DFT results

Within self-consistent phonons (a learned potential corrected by r2SCAN, on DFT's structure as the potential relaxed it when warm), zinc-blende AlAs (temperature: 300) is found to have a SCPH lattice vibrational free energy at 300 K (r2SCAN-corrected machine-learned force field) of 5.0 meV/atom, a SCPH vibrational entropy S_vib at 300 K (r2SCAN-corrected potential) of 53.2 J/(mol K), a temperature above which the structure is dynamically stable by SCPH with a machine-learning potential corrected to r2SCAN of 0.0 K and a degree of anharmonicity σ at 300 K from SCPH with a machine-learned potential corrected to r2SCAN, neglecting zero-point vibrations of 0.16. Experiment gives it a standard entropy of 60.2 J/(mol K) (cubic, 298 K).
Within DFT (r2SCAN), tetragonal CoTi₄Sb₂ in No. 140 is found to have an E_hull of 49 meV/atom, a crystal binding energy relative to isolated atoms of 4.58 eV/atom, a density of states at the Fermi level of 0.45 per eV per atom, a Sommerfeld constant without mass enhancement of 7.49 mJ/(mol K²), a ρ_calc of 6.36 g/cm3 and a SOC-corrected formation energy of -0.504 eV/atom.
Within DFT (r2SCAN), Sc3FePd12 in P4/mmm is found to have an E_hull of 8 meV/atom, a crystal binding energy relative to isolated atoms of 4.80 eV/atom, a density of states at the Fermi level of 0.55 per eV per atom, a Sommerfeld constant without mass enhancement of 20.8 mJ/(mol K²) and a ρ_calc of 9.91 g/cm3.
monoclinic Ga₂La₄O₉ in No. 14 was studied in DFT (r2SCAN), where its heat capacity Cv at 50 K equals 63 J/(mol K), its heat capacity Cv at 100 K equals 153 J/(mol K), its heat capacity Cv at 200 K equals 258 J/(mol K), its heat capacity Cv at 298 K equals 306 J/(mol K), its heat capacity Cv at 600 K equals 354 J/(mol K) and its heat capacity Cv at 1000 K equals 366 J/(mol K).
monoclinic YPb₂SbO₆ in No. 15 was studied in DFT (r2SCAN), where its vibrational contribution to the entropy at 50 K equals 35 J/(mol K), its vibrational contribution to the entropy at 100 K equals 91 J/(mol K), its vibrational contribution to the entropy at 200 K equals 189 J/(mol K), its vibrational contribution to the entropy at 298 K equals 266 J/(mol K), its vibrational contribution to the entropy at 600 K equals 422 J/(mol K) and its vibrational contribution to the entropy at 1000 K equals 545 J/(mol K).
Within r2SCAN+U, orthorhombic Fe₂Ca₂O₇ in No. 74 is found to have a vibrational contribution to the entropy at 50 K of 9 J/(mol K), a vibrational contribution to the entropy at 100 K of 41 J/(mol K), a vibrational contribution to the entropy at 200 K of 126 J/(mol K), a vibrational contribution to the entropy at 298 K of 204 J/(mol K), a vibrational contribution to the entropy at 600 K of 371 J/(mol K) and a vibrational contribution to the entropy at 1000 K of 505 J/(mol K).
monoclinic Zn₅Ni₂Y₄ in No. 10 was studied in DFT (r2SCAN), where its E_hull equals 103 meV/atom, its crystal binding energy relative to isolated atoms equals 3.35 eV/atom, its density of states at the Fermi level equals 0.70 per eV per atom, its Sommerfeld constant without mass enhancement equals 18.0 mJ/(mol K²) and its ρ_calc equals 6.04 g/cm3.
tetragonal AmAsO₄ in No. 88 was studied in DFT (r2SCAN), where its vibrational contribution to the entropy at 50 K equals 10.2 J/(mol K), its vibrational contribution to the entropy at 100 K equals 34.2 J/(mol K), its vibrational contribution to the entropy at 200 K equals 82.2 J/(mol K), its vibrational contribution to the entropy at 298 K equals 122.4 J/(mol K), its vibrational contribution to the entropy at 600 K equals 210.6 J/(mol K) and its vibrational contribution to the entropy at 1000 K equals 282.6 J/(mol K).
Within DFT (r2SCAN), cubic AlVNb₆ in No. 200 is found to have an E_hull of 24 meV/atom, a crystal binding energy relative to isolated atoms of 5.98 eV/atom, a density of states at the Fermi level of 0.86 per eV per atom, a Sommerfeld constant without mass enhancement of 16.24 mJ/(mol K²) and a ρ_calc of 7.61 g/cm3.
orthorhombic NiScC₂ in No. 38 was studied in DFT (r2SCAN), where its E_hull equals 0.0 meV/atom, its crystal binding energy relative to isolated atoms equals 6.37 eV/atom, its density of states at the Fermi level equals 0.29 per eV per atom, its Sommerfeld constant without mass enhancement equals 2.72 mJ/(mol K²) and its ρ_calc equals 5.01 g/cm3.
Within DFT (r2SCAN), triclinic Pd₁₃Se₂ in No. 2 is found to have an E_hull of 39 meV/atom, a crystal binding energy relative to isolated atoms of 3.97 eV/atom, a density of states at the Fermi level of 0.81 per eV per atom, a Sommerfeld constant without mass enhancement of 28.8 mJ/(mol K²) and a ρ_calc of 11.04 g/cm3.
orthorhombic Al₅Hf₃ in No. 47 was studied in DFT (r2SCAN), where its E_hull equals 70 meV/atom, its crystal binding energy relative to isolated atoms equals 5.06 eV/atom, its density of states at the Fermi level equals 0.42 per eV per atom, its Sommerfeld constant without mass enhancement equals 8.00 mJ/(mol K²), its ρ_calc equals 7.81 g/cm3 and its SOC-corrected formation energy equals -0.434 eV/atom.
rock-salt LaP was studied in r2SCAN, quasi-harmonic to first order, at constant pressure, with the electrons' part, if any, where its heat capacity at constant pressure at 300 K (r2SCAN) equals 47.8 J/(mol K). In the lab, LaP (Fm-3m) shows a heat capacity of 44.36 J/(mol K) (single crystal, 300 K, relaxation calorimetry).
hexagonal PbTe in No. 194 was studied in DFT-PBEsol, where its minimum optical phonon frequency ω_min at the Γ point (imaginary modes negative) equals 34.94 1/cm, its mean linear thermal expansivity at 300 K equals 17.39 ppm/°C, its linear thermal expansion coefficient perpendicular to the c axis at 300 K equals 19.43 ppm/°C, its c-axis coefficient of thermal expansion (CTE) at 300 K equals 13.33 ppm/°C, its Grüneisen γ(300 K) equals 1.836 and its Cp at 300 K equals 50.82 J/(mol K). In experiments on PbTe (Fm-3m), the linear thermal expansion coefficient is 19.8 10⁻⁶/K (298 K), the linear thermal expansion coefficient is 19.8 10⁻⁶/K (300 K) and the heat capacity is 50.6 J/(mol K) (single crystal). In experiments on PbTe (rocksalt, Fm-3m), the Grüneisen parameter is 2.03 (X-ray diffraction).
Within r2SCAN+rVV10, monoclinic TaZrS₄ in No. 10 is found to have an E_hull of 42 meV/atom, a crystal binding energy relative to isolated atoms of 5.90 eV/atom, a density of states at the Fermi level of 0.36 per eV per atom, a Sommerfeld constant without mass enhancement of 5.04 mJ/(mol K²), a ρ_calc of 5.29 g/cm3 and a SOC-corrected formation energy of -1.458 eV/atom.
Mn2CoRu in Imm2 was studied in DFT (r2SCAN), where its E_hull equals 65 meV/atom, its crystal binding energy relative to isolated atoms equals 4.48 eV/atom, its density of states at the Fermi level equals 0.44 per eV per atom, its Sommerfeld constant without mass enhancement equals 4.12 mJ/(mol K²) and its ρ_calc equals 8.62 g/cm3.
rhombohedral InTi₂N in No. 166 was studied in PBEsol+DMFT, where its Sommerfeld coefficient γ equals 8.048 mJ/(mol K²).
Within DFT (r2SCAN), tetragonal Sn₄InAg₃Ca₂ in No. 115 is found to have an E_hull of 38 meV/atom, a crystal binding energy relative to isolated atoms of 3.14 eV/atom, a density of states at the Fermi level of 0.21 per eV per atom, a Sommerfeld constant without mass enhancement of 5.0 mJ/(mol K²), a ρ_calc of 6.58 g/cm3 and a SOC-corrected formation energy of -0.315 eV/atom.
Within DFT (r2SCAN), monoclinic VTi₂ in No. 11 is found to have an E_hull of 55 meV/atom, a crystal binding energy relative to isolated atoms of 4.63 eV/atom, a density of states at the Fermi level of 1.13 per eV per atom, a Sommerfeld constant without mass enhancement of 7.98 mJ/(mol K²) and a ρ_calc of 4.95 g/cm3.
Within r2SCAN+U, TlCuHg2F8 in P-1 is found to have an E_hull of 62 meV/atom, a density of states at the Fermi level of 0.05 per eV per atom, a Sommerfeld constant without mass enhancement of 1.4 mJ/(mol K²), a ρ_calc of 8.06 g/cm3 and a SOC-corrected formation energy of -1.707 eV/atom.
tetragonal NiC₄N₆ in No. 136 was studied in DFT (r2SCAN), where its heat capacity Cv at 50 K equals 32 J/(mol K), its heat capacity Cv at 100 K equals 79 J/(mol K), its heat capacity Cv at 200 K equals 140 J/(mol K), its heat capacity Cv at 298 K equals 172 J/(mol K), its heat capacity Cv at 600 K equals 218 J/(mol K) and its heat capacity Cv at 1000 K equals 243 J/(mol K).
tetragonal RuAg in No. 123 was studied in PBEsol+DMFT, where its Sommerfeld coefficient γ equals 9.194 mJ/(mol K²).
Within PBEsol+DMFT, rhombohedral In₃Ni₈Ag in No. 160 (on the lattice of AgCu8In3) is found to have a Sommerfeld coefficient γ of 75.66 mJ/(mol K²).
Y3Ni8Al in R3m was studied in DFT (r2SCAN), where its E_hull equals 55 meV/atom, its crystal binding energy relative to isolated atoms equals 4.81 eV/atom, its density of states at the Fermi level equals 0.74 per eV per atom, its Sommerfeld constant without mass enhancement equals 20.8 mJ/(mol K²) and its ρ_calc equals 7.39 g/cm3.
monoclinic InAu₂Ca₈ in No. 12 was studied in DFT (r2SCAN), where its E_hull equals 56 meV/atom, its crystal binding energy relative to isolated atoms equals 2.80 eV/atom, its density of states at the Fermi level equals 0.58 per eV per atom, its Sommerfeld constant without mass enhancement equals 15.1 mJ/(mol K²), its ρ_calc equals 3.87 g/cm3 and its SOC-corrected formation energy equals -0.462 eV/atom.
orthorhombic RhPt₂Sb in No. 65 was studied in DFT (r2SCAN), where its E_hull equals 83 meV/atom, its crystal binding energy relative to isolated atoms equals 5.03 eV/atom, its density of states at the Fermi level equals 0.32 per eV per atom, its Sommerfeld constant without mass enhancement equals 3.04 mJ/(mol K²), its ρ_calc equals 15.59 g/cm3 and its SOC-corrected formation energy equals -0.168 eV/atom.
Within PET-OMAD-S (machine-learned potential), tetragonal AlGa₂In₂Sb₅ in No. 119 is found to have a minimum optical phonon frequency ω_min at the Γ point (imaginary modes negative) of 36.67 1/cm, a mean linear thermal expansivity at 300 K of 1.799 ppm/°C, a Grüneisen γ(300 K) of 0.188, a Cp at 300 K of 238.0 J/(mol K) and a 298.15 K entropy of 411.5 J/(mol K).
Within r2SCAN+rVV10, monoclinic ZrCs₄O₄ in No. 14 is found to have a heat capacity Cv at 50 K of 95.4 J/(mol K), a heat capacity Cv at 100 K of 144.9 J/(mol K), a heat capacity Cv at 200 K of 183.6 J/(mol K), a heat capacity Cv at 298 K of 200.7 J/(mol K), a heat capacity Cv at 600 K of 216.9 J/(mol K) and a heat capacity Cv at 1000 K of 221.4 J/(mol K).
Within DFT (r2SCAN), monoclinic Fe₂VNbSb₂ in No. 6 is found to have an E_hull of 53 meV/atom, a crystal binding energy relative to isolated atoms of 4.43 eV/atom, a density of states at the Fermi level of 0.011 per eV per atom, a Sommerfeld constant without mass enhancement of 0.18 mJ/(mol K²), a ρ_calc of 8.20 g/cm3 and a SOC-corrected formation energy of -0.173 eV/atom.
Within r2SCAN+U, Ca3Cr2Ti3O12 in Ia-3d is found to have a heat capacity Cv at 50 K of 34 J/(mol K), a heat capacity Cv at 100 K of 136 J/(mol K), a heat capacity Cv at 200 K of 292 J/(mol K), a heat capacity Cv at 298 K of 374 J/(mol K), a heat capacity Cv at 600 K of 458 J/(mol K) and a heat capacity Cv at 1000 K of 484 J/(mol K).
hexagonal InHf₄SiC₂ in No. 187 was studied in DFT (r2SCAN), where its E_hull equals 90 meV/atom, its crystal binding energy relative to isolated atoms equals 6.79 eV/atom, its density of states at the Fermi level equals 0.34 per eV per atom, its Sommerfeld constant without mass enhancement equals 6.40 mJ/(mol K²), its ρ_calc equals 11.07 g/cm3 and its SOC-corrected formation energy equals -0.828 eV/atom.
Within DFT (r2SCAN), Ni₃Sn₂ with 2 of 8 Sn atoms replaced by Ga is found to have a volume change on formation from the elements of -13.2 %, a ΔHf of -0.279 eV/atom and a signed distance to the convex hull of competing phases (negative if stable) of 0.013 eV/atom.